Simulation summary

| crystal | symmetry | functional | result | experiment |
|---|---|---|---|---|
| Sc3N2S | P63/mmc | r2SCAN | distance to the convex hull 21 meV atom⁻¹; E_coh per atom 6.24 eV per atom; DOS at the Fermi level 0.21 per eV per atom; bare Sommerfeld coefficient 3.00 mJ/(mol K²); mass per unit volume 4.05 g/cm³ | - |
| Al2CuLaSi | I4mm | r2SCAN | distance to the convex hull 1 meV atom⁻¹; E_coh per atom 4.51 eV per atom; DOS at the Fermi level 0.28 per eV per atom; bare Sommerfeld coefficient 3.30 mJ/(mol K²); mass per unit volume 5.07 g/cm³ | - |
| Sc2Ba3TeO9 | P63mc | r2SCAN | 50 K vibrational entropy 34 J/(mol K); 100 K vibrational entropy 110 J/(mol K); 200 K vibrational entropy 249 J/(mol K); 298 K vibrational entropy 358 J/(mol K); 600 K vibrational entropy 590 J/(mol K); 1000 K vibrational entropy 774 J/(mol K) | - |
| Li3Ta12O31 | Pm | r2SCAN | distance to the convex hull 61 meV atom⁻¹; E_coh per atom 7.07 eV per atom; DOS at the Fermi level 0.009 per eV per atom; bare Sommerfeld coefficient 0.9 mJ/(mol K²); mass per unit volume 7.60 g/cm³; heat of formation with spin-orbit effects included -2.974 eV per atom | - |
| MnZrSi | Pnma | r2SCAN | 50 K vibrational entropy 3.0 J/(mol K); 100 K vibrational entropy 17.7 J/(mol K); 200 K vibrational entropy 50.4 J/(mol K); 298 K vibrational entropy 75.6 J/(mol K); 600 K vibrational entropy 124.8 J/(mol K); 1000 K vibrational entropy 162.3 J/(mol K) | - |
| NiSbAs | P213 | r2SCAN+rVV10, harmonic, at constant volume | constant-volume heat capacity at 298 K (r2SCAN, harmonic approximation) 70.2 J/(mol K) | - |
| FeSc2Si2 | C2/m | r2SCAN | distance to the convex hull 0.0 meV atom⁻¹; DOS at the Fermi level 0.39 per eV per atom; bare Sommerfeld coefficient 4.60 mJ/(mol K²); mass per unit volume 4.07 g/cm³ | - |
| PtCa8N4 | F-43m | r2SCAN | 50 K vibrational entropy 39 J/(mol K); 100 K vibrational entropy 110 J/(mol K); 200 K vibrational entropy 254 J/(mol K); 298 K vibrational entropy 361 J/(mol K); 600 K vibrational entropy 573 J/(mol K); 1000 K vibrational entropy 736 J/(mol K) | - |
| Au2NiAs2 | P2/m | PET-MAD, harmonic, at constant volume, on a structure that the potential relaxed and DFT didn't | lattice specific heat Cv at 298 K (harmonic phonons, ML potential) 118.0 J/(mol K) | - |
| Ag4MgLa3 | P4/mmm | r2SCAN | distance to the convex hull 69 meV atom⁻¹; E_coh per atom 3.33 eV per atom; DOS at the Fermi level 0.81 per eV per atom; bare Sommerfeld coefficient 15.36 mJ/(mol K²); mass per unit volume 7.15 g/cm³ | - |
| ordered Mg0.75Zn0.25Pd3 | P4/mmm | r2SCAN | distance to the convex hull 22 meV atom⁻¹; E_coh per atom 3.91 eV per atom; DOS at the Fermi level 0.95 per eV per atom; bare Sommerfeld coefficient 8.92 mJ/(mol K²); mass per unit volume 9.78 g/cm³ | - |
| VS | Cmcm | r2SCAN | 300 K volume 15.86 Å³/atom; theoretical density at a temperature of 300 K 4.35 g/cm³; bulk modulus without zero-point or thermal effects 96 GPa; bulk modulus B at 0 K 94 GPa; bulk modulus B at room temperature 92 GPa; Cp at room temperature 44.8 J/(mol K) | VS (P63/mmc): volume = 14.21 Å³/atom (diffraction); VS (phase not stated): density = 4.89 g/cm³ |
| rock-salt barium oxide (BaO) | - | r2SCAN | 50 K vibrational entropy 9.6 J/(mol K); 100 K vibrational entropy 27.2 J/(mol K); 200 K vibrational entropy 54.4 J/(mol K); 298 K vibrational entropy 72.6 J/(mol K); 600 K vibrational entropy 106.4 J/(mol K); 1000 K vibrational entropy 131.6 J/(mol K) | standard entropy = 70.2 J/(mol K) (298 K) |
| AuMoZrHf | F-43m | PBEsol+DMFT | Sommerfeld coefficient γ 7.892 mJ/(mol K²) | - |
| CaAuP | P63/mmc | PET-OMAD-S (machine-learned potential) | entropy S at T = 298.15 K 110.13 J/(mol K) | - |
| Al20V2La | Fd-3m | r2SCAN | heat capacity at 50 K and constant volume 78 J/(mol K); heat capacity at 100 K and constant volume 255 J/(mol K); heat capacity at 200 K and constant volume 446 J/(mol K); heat capacity at 298 K and constant volume 508 J/(mol K); heat capacity at 600 K and constant volume 557 J/(mol K); heat capacity at 1000 K and constant volume 568 J/(mol K) | - |